[HISS] orthorhombic LuTiNO₂ (I2₁2₁2₁): calculated band gap = 3.04 eV
[HSE06] thenardite-type cadmium orthosilicate: calculated band gap = 3.21 eV
[PBEsol] orthorhombic Hf₂TiAlC₄ (Pmmm): calculated band gap = 0.00 eV
[r2SCAN] triclinic Pb₂Te₃ (P1): calculated band gap = 0.83 eV
[LDA] NaCl-type scandium monosulphide: calculated band gap = 0.00 eV [experimental value: band gap 0 eV (a metal, no gap)]
[r²SCAN+rVV10] tetragonal MgSnN₂ (magnesium tin nitride) (P4̄m2): calculated band gap = 1.28 eV [experimental value: MgSnN2 (alloy, Fm-3m): band gap 2.3 eV]
[HSE06] monoclinic Ca₂As₂O₇ (dicalcium diarsenate) (C2): calculated band gap = 5.72 eV
[TASK] triclinic In₂TeS₅ (P1): calculated band gap = 2.58 eV
[r2SCAN] Pd2Ni2SnGe (P-1): calculated band gap = 0.00 eV
[HSE06] tetragonal Sr₃GeO₅ (I4/mcm): calculated band gap = 4.40 eV
[PBEsol] rhombohedral Ta₂In₂C (R3̄m): calculated band gap = 0.00 eV
[HSE06] hexagonal Hf₃RhPd₂Al₃ (P6̄2m): calculated band gap = 0.00 eV
[HSE06] monoclinic Eu₂SiO₄ (europium(II) orthosilicate) (P2₁/c): calculated band gap = 2.47 eV [experimental value: band gap 2.5 eV (295 K, optical absorption edge)]
[PBEsol+DMFT] trigonal lithium metaniobate, ε_biax = -1% in the (0001) plane: calculated band gap = 4.80 eV [experimental value: unstrained LiNbO3 (R3c): optical gap 3.79 eV]
[HSE06] monoclinic CaTeS₂Br (P2₁/m): calculated band gap = 0.00 eV
[HSE06] cubic Sr₄La₄Al₇ReO₂₄ (P4̄3m): calculated band gap = 1.93 eV
[HSE06] rhombohedral Al₂NP (R3m), under 2.5 GPa pressure: calculated band gap = 0.33 eV
[HSE06] La2PdScO6 (C2/m): calculated band gap = 2.43 eV
[HSE06] ZrHfAlC (P-3m1), on the lattice of ZrNbAlC: calculated band gap = 0.00 eV
[HSE06] orthorhombic YBi₂SbO₈ (Cmmm): calculated band gap = 0.00 eV
[r2SCAN] CoNi4Be8 (C2/m): calculated band gap = 0.00 eV
[HSE06] LiV2Se4 (C2/m): calculated band gap = 0.00 eV
[LDA (VWN)] tetragonal HgI (dimercury diiodide) (I4/mmm): calculated band gap = 1.55 eV [experimental value: band gap 2.37 eV (at 300 K, by optical absorption, on a single crystal)]
[HSE06] TlHoS2 (R-3m) (remark: 4f levels left out): calculated band gap = 1.98 eV